Computed values

monoclinic TlIn3S5 (C2/m, #12) / r²SCAN+rVV10 / V/N 23.7 Å³ per atom [experimental value: volume = 23.56 Å³/atom (diffraction)]
orthorhombic Dy2ZnS4 (Pnma, #62) / r2SCAN / minimum zinc–sulfur bond distance d_min 2.28 Å / minimum dysprosium–sulfur bond distance d_min 2.71 Å
monoclinic Ag2CdIn2 (C2/m, #12) / r2SCAN / abs(C_Q) for In 190 MHz / maximum indium nuclear quadrupole resonance (NQR) frequency 31.7 MHz
Mg2TeSe (Pna21) / HSE06 / V/N 29.9 Å³ per atom